First-principles data

α-MoO3 (Pnma)
functional: HSE06
calculated energy band gap: 3.30 eV
expt.: band gap 3.1 eV (α)

CaMg2N2 (P-3m1), -0.8% biaxial strain in the (0001) plane
functional: HSE06
calculated energy band gap: 3.36 eV
expt.: unstrained CaMg2N2 (trigonal P-3m1): band gap 3.2 eV (powder, 300 K, diffuse reflectance)

orthorhombic Li3NbO4 (Cmcm, orthorhombic)
functional: HSE06
calculated energy band gap: 4.35 eV

tetragonal BrFY (P4/nmm, tetragonal)
functional: r2SCAN+rVV10
calculated energy band gap: 0.00 eV

hexagonal Ba3Bi2Ca3In (P-62m, hexagonal)
functional: r²SCAN
calculated energy band gap: 0.00 eV

RuP6S2 (C2/m)
functional: HSE06
calculated energy band gap: 0.07 eV

rhombohedral Na8SSe3 (R-3m, rhombohedral)
functional: HSE06
calculated energy band gap: 3.04 eV

tetragonal Ba2Bi3F13 (I4mm, tetragonal)
functional: HSE06
calculated energy band gap: 6.05 eV

rhombohedral LiNa7O4 (R3m, rhombohedral)
functional: r²SCAN
calculated energy band gap: 2.64 eV

hexagonal InSe2Tl (P6_3/mmc, hexagonal)
functional: HSE06
calculated energy band gap: 0.33 eV
expt.: InSe2Tl (I4/mcm): band gap 1.21 eV (single crystal, indirect)

orthorhombic AgCs2RbTe2 (Cmcm, orthorhombic)
functional: HSE06
calculated energy band gap: 1.82 eV

monoclinic F6FeMn (C2/c, monoclinic)
functional: r2SCAN+U
calculated energy band gap: 1.07 eV

orthorhombic CNNbTa (Pmm2, orthorhombic)
functional: WC
calculated energy band gap: 0.00 eV

orthorhombic TaTiW6 (Pmmm, orthorhombic)
functional: SCAN
calculated energy band gap: 0.00 eV

AlO(OH) (Pmn21)
functional: HSE06
calculated energy band gap: 7.97 eV

alpha-Li2O, at 4 GPa
functional: RPBE
calculated energy band gap: 5.16 eV
expt.: Li2O (Fm-3m) at ambient pressure: optical gap 6.6 eV (optical absorption)

cubic HfPtSi (F-43m, cubic), +1.5% equibiaxial strain in (111), other strain components zero
functional: PBE0@PBE
calculated energy band gap: 2.04 eV

hexagonal Ba2CrO6Ru (P6_3mc, hexagonal)
functional: r²SCAN
calculated energy band gap: 0.83 eV

hexagonal N4Nb2TaZr (P-6m2, hexagonal)
functional: LDA
calculated energy band gap: 0.00 eV

w-AlN, at 6 GPa
functional: GW (G0W0@PBE)
calculated energy band gap: 5.93 eV
expt.: AlN (2H, P63mc) at ambient pressure: band gap 6.2 eV (300 K)

Ni3B2 (C2/c)
functional: r²SCAN
calculated energy band gap: 0.00 eV

trigonal MoNNb (P3m1, trigonal)
functional: WC
calculated energy band gap: 0.00 eV

Tl2TiO3 (Pnma)
functional: HSE06
calculated energy band gap: 2.57 eV

rhombohedral PbSe2Sn (R-3m, rhombohedral), at the lattice parameters of PbSnS2
functional: HSE06@PBE
calculated energy band gap: 0.28 eV